How well do first-principles methods describe BeSO4 (I-4)?

Entropy at 300 K. Measurements give 77.88 J/(mol K) (standard entropy, 298.15 K, evaluated compilation) and 77.9 J/(mol K) (standard entropy, α, tetragonal, 298 K). Calculations give 79.68 J/(K mol BeSO4) with PBEsol and 79.26 J/(K mol BeSO4) with PET-OMAD-S (machine-learned potential).

Formation energy. Experiment gives -1197 kJ/mol, or -2.068 eV/atom (formation enthalpy, 298 K), -288.05 kcal/mol, or -2.0818 eV/atom (formation enthalpy, α, 298 K), -1205.2 kJ/mol, or -2.0818 eV/atom (formation enthalpy, 298 K) and -281 kcal/mol, or -2.03 eV/atom (formation enthalpy, 298 K). Calculations give -1.888 eV/atom with vdW-DF-cx, -2.094 eV/atom with SCAN, -1.837 eV/atom with PET-OMat (a learned potential that was trained on PBE), at its own relaxed structure and not DFT's, -1.813 eV/atom with PBE, -1.979 eV/atom with r²SCAN, -2.173 eV/atom with LDA, -1.808 eV/atom with BLYP, -1.922 eV/atom with HSE06, -1.937 eV/atom with vdW-DF3-opt2, -2.013 eV/atom with HSEsol, -1.924 eV/atom with PBE0, -1.706 eV/atom with revPBE+D3, -1.958 eV/atom with PBEsol and -1.985 eV/atom with PET-MAD (a learned potential that was trained on r²SCAN), at its own relaxed structure and not DFT's.

Volume. Experiment gives 11.59 Å³/atom (diffraction). Calculations give 11.65 Å³/atom with PBE+D3, 12.02 Å³/atom with PBE0, 11.63 Å³/atom with r²SCAN, 11.94 Å³/atom with PET-OMAD-S (machine-learned potential), 11.86 Å³/atom with PBEsol, 12.31 Å³/atom with PET-OMat (a learned potential that was trained on PBE), at its own relaxed structure and not DFT's, 11.35 Å³/atom with HSE06+D3, 12.02 Å³/atom with HSE06, 11.23 Å³/atom with LDA, 11.49 Å³/atom with optB88-vdW, 11.63 Å³/atom with PET-OMat-S+D3(BJ) (machine-learned potential), 11.39 Å³/atom with SCAN, 11.63 Å³/atom with vdW-DF-cx and 12.34 Å³/atom with PBE.

Lattice constant c. In the lab it is 6.9 Å (diffraction). Calculations give 6.941 Å with vdW-DF3-opt2, 6.929 Å with PBEsol, 7.041 Å with RPBE, 6.914 Å with PBE0, 6.906 Å with r²SCAN+D4, 6.864 Å with LDA, 6.911 Å with r²SCAN, 6.95 Å with revTPSS, 6.915 Å with HSE06, 6.959 Å with optB86b-vdW, 6.998 Å with BEEF-vdW, 7.011 Å with vdW-DF2, 6.961 Å with vdW-DF-cx and 6.976 Å with PBE.

Lattice constant a. Experiment gives 4.49 Å (diffraction). Calculations give 4.565 Å with HSE06, 4.429 Å with LDA, 4.681 Å with revPBE, 4.601 Å with AM05, 4.603 Å with PBE, 4.555 Å with BEEF-vdW, 4.45 Å with SCAN, 4.493 Å with r²SCAN, 4.422 Å with r²SCAN+rVV10, 4.529 Å with PBEsol, 4.473 Å with rev-vdW-DF2, 4.443 Å with HSE06+D3, 4.567 Å with PBE0 and 4.477 Å with vdW-DF-cx.

Heat capacity at 300 K. Experiment gives 85.7 J/(mol K) (heat capacity, tetragonal, single crystal, 298 K). Calculations give 86.4 J/(K mol BeSO4) with PET-OMAD-S (machine-learned potential) and 86.52 J/(K mol BeSO4) with PBEsol.